Simulation summary

Crystal & Symmetry & System & expt. & Method & Remark & Highest phonon wavenumber at q = 0 (without LO–TO splitting) [cm⁻¹] \\
\hline
tetragonal Sr$_4$Sb$_2$O & I4mm & uniaxial strain ∥ [001]: +1% & - & GGA-PBEsol & without LO-TO splitting & 293 \\
cubic aluminium monotelluride (AlTe) & Fm-3m & - & - & HSE & without LO-TO splitting & 132 \\
orthorhombic BaYCuTe$_2$Se & Cmcm & - & - & r2SCAN+rVV10 & without LO-TO splitting & 182 \\
CaWO4 & I41/a & -1% uniaxial strain along [001] & unstrained CaWO4 (scheelite, I41/a): highest zone-centre phonon 912 cm⁻¹ (quoted from earlier observation) & GGA-PBEsol & without LO-TO splitting & 906 \\